formula & space group & system & method & remark & result & measured \\
\hline
Ni₄Cu₂Pt & P-1 & - & EAM (force field) & - & modulus of rigidity (Hill average) 74.60 GPa; aggregate Young's modulus Y (VRH) 197.3 GPa; max. Γ phonon freq. (computed cell) 285.4 cm⁻¹; mixing energy relative to PtNi₆ and PtCu₆ in the R-3 structure 9.157 meV per atom; VRH Poisson's ratio 0.322; aggregate compressional wave velocity VP 4.938 km/s & - \\
Ca₆SeSTe₄ & C2/m & - & PET-MAD-S 1.6 (machine-learned potential) & - & modulus of rigidity (Hill average) 27.45 GPa; aggregate Young's modulus Y (VRH) 68.11 GPa; VRH Poisson's ratio 0.241; aggregate compressional wave velocity VP 4.476 km/s; polycrystalline shear wave velocity 2.616 km/s; Debye temperature derived from elastic moduli 278.8 K & - \\
Ba2AlAsO6 & Fm-3m & - & GGA-PBEsol & - & modulus of rigidity (Hill average) 105.7 GPa; aggregate Young's modulus Y (VRH) 261.5 GPa; elastic tensor component C11 242.4 GPa; elastic tensor component C12 127.8 GPa; elastic tensor component C44 159.0 GPa & - \\
WTi₄ & P2₁/m & - & EAM (force field) & - & modulus of rigidity (Hill average) 48.77 GPa; aggregate Young's modulus Y (VRH) 130.9 GPa; VRH Poisson's ratio 0.342; aggregate compressional wave velocity VP 5.325 km/s; polycrystalline shear wave velocity 2.611 km/s; Debye temperature derived from elastic moduli 336.8 K & - \\
CuIn₃O & P4/mbm & - & MACE-MPA-0 (machine-learned potential) & doubtful: it relaxed to a cell whose proportions differ from the given one's by over 8% & modulus of rigidity (Hill average) 44.77 GPa; aggregate Young's modulus Y (VRH) 116.5 GPa; elastic tensor component C11 157.2 GPa; elastic tensor component C12 133.4 GPa; elastic tensor component C13 17.16 GPa; elastic tensor component C33 233.4 GPa & - \\
Al₂Cu₂NiIrW₂ & P-4m2 & - & PET-OMat-S (machine-learned potential) & doubtful: it relaxed to a cell whose proportions differ from the given one's by over 8% & modulus of rigidity (Hill average) 45.11 GPa; aggregate Young's modulus Y (VRH) 125.7 GPa; elastic tensor component C11 248.3 GPa; elastic tensor component C12 142.6 GPa; elastic tensor component C13 193.0 GPa; elastic tensor component C33 229.5 GPa & - \\
In4AlP3Sb2 & I-4m2 & - & GGA-PBEsol & - & modulus of rigidity (Hill average) 28.28 GPa; aggregate Young's modulus Y (VRH) 72.98 GPa; elastic tensor component C11 103.3 GPa; elastic tensor component C12 26.14 GPa; elastic tensor component C13 45.30 GPa & - \\
In6GaSb7 & R3 & - & GGA-PBEsol & - & modulus of rigidity (Hill average) 21.50 GPa; aggregate Young's modulus Y (VRH) 55.43 GPa; elastic tensor component C11 76.62 GPa; elastic tensor component C12 29.76 GPa; elastic tensor component C13 25.22 GPa; elastic tensor component C33 81.34 GPa & - \\
CsCl-type nickel monoaluminide & - & - & PET-OMat-S (machine-learned potential) & - & modulus of rigidity (Hill average) 73.47 GPa; aggregate Young's modulus Y (VRH) 190.8 GPa; elastic tensor component C11 204.5 GPa; elastic tensor component C12 134.2 GPa; elastic tensor component C44 119.8 GPa; VRH Poisson's ratio 0.298 & shear modulus 76 GPa, Young's modulus 188 GPa, C11 212 GPa, C12 135.4 GPa (single crystal), C44 116 GPa, Poisson's ratio 0.31 (CsCl type (B2)) \\
HgB₂C₈N₈ & P-3m1 & - & r2SCAN+D3(BJ) & - & modulus of rigidity (Hill average) 5.81 GPa; aggregate Young's modulus Y (VRH) 15.68 GPa; elastic tensor component C11 28.37 GPa; elastic tensor component C12 16.54 GPa; elastic tensor component C13 9.08 GPa & - \\
Ga₂MgSr & Fm-3m & - & GGA-PBEsol & - & modulus of rigidity (Hill average) 12.78 GPa; aggregate Young's modulus Y (VRH) 34.71 GPa; elastic tensor component C11 66.52 GPa; elastic tensor component C12 27.62 GPa; elastic tensor component C44 9.59 GPa; VRH Poisson's ratio 0.357 & - \\
SiWCN & P3m1 & - & PET-OMat-S (machine-learned potential) & - & modulus of rigidity (Hill average) 109.5 GPa; aggregate Young's modulus Y (VRH) 284.9 GPa; elastic tensor component C11 422.7 GPa; elastic tensor component C12 163.4 GPa; elastic tensor component C13 132.6 GPa; elastic tensor component C33 446.7 GPa & - \\
NaLiMgZrSe4 & P2/m & - & r²SCAN & - & modulus of rigidity (Hill average) 28.39 GPa; aggregate Young's modulus Y (VRH) 70.59 GPa; VRH Poisson's ratio 0.243; aggregate compressional wave velocity VP 4.379 km/s; polycrystalline shear wave velocity 2.551 km/s; Debye temperature derived from elastic moduli 300.9 K & - \\
BiTa₃KCs₃O₁₂ & R-3m & - & MACE-MPA-0 (machine-learned potential) & - & modulus of rigidity (Hill average) 85.04 GPa; aggregate Young's modulus Y (VRH) 198.5 GPa; max. Γ phonon freq. (computed cell) 715.2 cm⁻¹; VRH Poisson's ratio 0.167; aggregate compressional wave velocity VP 5.239 km/s; polycrystalline shear wave velocity 3.312 km/s & - \\
CsPo & P6₃/mmc & - & PET-MAD-S 1.6 (machine-learned potential) & - & modulus of rigidity (Hill average) 4.93 GPa; aggregate Young's modulus Y (VRH) 13.07 GPa; elastic tensor component C11 15.57 GPa; elastic tensor component C12 12.53 GPa; elastic tensor component C13 3.20 GPa; elastic tensor component C33 49.14 GPa & - \\
Nb3V3Ru2 & C2/m & 2 + 2 superlattice & PET-OMAD-S (machine-learned potential) & - & modulus of rigidity (Hill average) 74.53 GPa; aggregate Young's modulus Y (VRH) 199.3 GPa; VRH Poisson's ratio 0.337; aggregate compressional wave velocity VP 5.824 km/s; polycrystalline shear wave velocity 2.886 km/s; Debye temperature derived from elastic moduli 393.7 K & - \\
Hf2GaAs3 & P-4m2 & - & SevenNet-0 (machine-learned potential) & - & modulus of rigidity (Hill average) 28.98 GPa; aggregate Young's modulus Y (VRH) 79.81 GPa; elastic tensor component C11 170.4 GPa; elastic tensor component C12 107.4 GPa; elastic tensor component C13 73.24 GPa; elastic tensor component C33 140.9 GPa & - \\
Al₂Rh₃Ru₃ & Pmmm & - & MACE-MPA-0 (machine-learned potential) & - & modulus of rigidity (Hill average) 64.89 GPa; aggregate Young's modulus Y (VRH) 176.7 GPa; VRH Poisson's ratio 0.362; aggregate compressional wave velocity VP 5.528 km/s; polycrystalline shear wave velocity 2.573 km/s; Debye temperature derived from elastic moduli 357.1 K & - \\
As₄Se₅ & P2₁/m & - & MACE-MPA-0+D3(BJ) (machine-learned potential) & - & modulus of rigidity (Hill average) 7.17 GPa; aggregate Young's modulus Y (VRH) 18.84 GPa; VRH Poisson's ratio 0.315 & - \\
MoSi2-type AlAu₂ & I4/mmm & - & PET-MAD-S 1.6 (machine-learned potential) & - & modulus of rigidity (Hill average) 27.49 GPa; aggregate Young's modulus Y (VRH) 77.05 GPa; VRH Poisson's ratio 0.402 & - \\